Simulation summary

In experiments on CaNiGa2 (Cmcm), the volume is 18.29 Å³/atom (293 K, diffraction). At the DFT (r2SCAN) level, CaNiGa₂ (#63) shows a cell volume per atom of 18 Å³/atom. According to SevenNet-l3i5 (machine-learned potential), TiGe₂O₆ (#15) has a cell volume per atom of 13 Å³/atom. According to DFT (PBE), In₂TeO (#46) has a cell volume per atom of 31 Å³/atom. At the DFT (PBEsol) level, Si3HfCN3 (P4mm) shows a cell volume per atom of 9 Å³/atom. At the PET-MAD-S 1.6+D3(BJ) (machine-learned potential) level, Cd₃STe₂ (#119) shows a cell volume per atom of 31 Å³/atom. At the r2SCAN+rVV10 level, KLiAu2I4 (I222) shows a cell volume per atom of 35 Å³/atom. At the DFT (r2SCAN) level, ZrCoAl (#189) shows a cell volume per atom of 16 Å³/atom. At the r2SCAN+rVV10 level, Mg₃PbO (#221) shows a cell volume per atom of 17 Å³/atom. Experiment gives Li2UO4 (Pnma) a volume of 11.73 Å³/atom (diffraction). At the DFT (r2SCAN) level, Li₂UO₄ (#12) shows a cell volume per atom of 12 Å³/atom. Experimentally, Ti (P63/mmc) has a volume of 17.66 Å³/atom (diffraction). At the DFT (PBE) level, hexagonal close-packed Ti shows a cell volume per atom of 17 Å³/atom. At the r2SCAN+rVV10 level, Tl₂Ca₄O₅ (#164) shows a cell volume per atom of 16 Å³/atom. According to r2SCAN+rVV10, TiCuBe₁₂ (#226) has a cell volume per atom of 9 Å³/atom. At the DFT (PBEsol) level, NiCu₂In (#216) shows a cell volume per atom of 13 Å³/atom. According to r2SCAN+rVV10, Zr₃Pd₃Bi₄ (#220) has a cell volume per atom of 22 Å³/atom. At the DFT (r2SCAN) level, NaVO₂(OH)₂ (#43) shows a cell volume per atom of 11 Å³/atom. As measured, unstrained Ba (Im-3m) has a volume of 62.50 Å³/atom (5 K, diffraction). According to optB86b-vdW, body-centered cubic Ba (-1.2% uniaxial strain along [111]) has a cell volume per atom of 58 Å³/atom. According to DFT (r2SCAN), CsCr3OS3 (Cmmm) has a cell volume per atom of 22 Å³/atom. According to DFT (r2SCAN), EuMoO₄Cl (#2) has a cell volume per atom of 18 Å³/atom. At the r2SCAN+D4 level, AgPaSe₃ (#148) shows a cell volume per atom of 27 Å³/atom. At the DFT (r2SCAN) level, GeSbI2 (P3m1) shows a cell volume per atom of 37 Å³/atom. According to r2SCAN+rVV10, BaCrUO₇ (#63) has a cell volume per atom of 13 Å³/atom. At the DFT (PBEsol) level, CdZnS₂ (#115) shows a cell volume per atom of 22 Å³/atom. At the DFT (r2SCAN) level, ZrTi₂H₃ (#166) shows a cell volume per atom of 11 Å³/atom. According to PET-MAD-S 1.6 (machine-learned potential), AlB2N2P (I-4m2) (+2.4% biaxial strain in the (001) plane) has a cell volume per atom of 10 Å³/atom. According to DFT (PBEsol), Li2VWO4 (P-1) has a cell volume per atom of 9 Å³/atom. Experiment gives unstrained ScS (Fm-3m) a volume of 17.23 Å³/atom (diffraction). According to DFT (PBEsol), rocksalt ScS (#225) (+2% biaxial strain in the (111) plane) has a cell volume per atom of 17 Å³/atom. According to PET-OMAD-S (machine-learned potential), MgCd₂Se₃ (#156) has a cell volume per atom of 27 Å³/atom. In experiments on unstrained ZnO (P63mc), the volume is 11.90 Å³/atom (293 K, diffraction). At the DFT (PBE) level, ZnO (-1.6% biaxial strain in the (0001) plane) shows a cell volume per atom of 12 Å³/atom. When Ca3MgSi2O8 (P21/c) is measured, the volume is 11.68 Å³/atom (diffraction). According to DFT (r2SCAN), Ca₃MgSi₂O₈ (#14) has a cell volume per atom of 12 Å³/atom. At the DFT (r2SCAN) level, NpF5 (I4/m) shows a cell volume per atom of 16 Å³/atom. According to CHGNet 0.3.0 (machine-learned potential), delafossite PtCoO₂ (+1.5% biaxial strain in the (0001) plane) has a cell volume per atom of 11 Å³/atom. When InP (F-43m) is measured, the volume is 25.41 Å³/atom (diffraction). At the PET-MAD-S 1.6 (machine-learned potential) level, InP shows a cell volume per atom of 26 Å³/atom.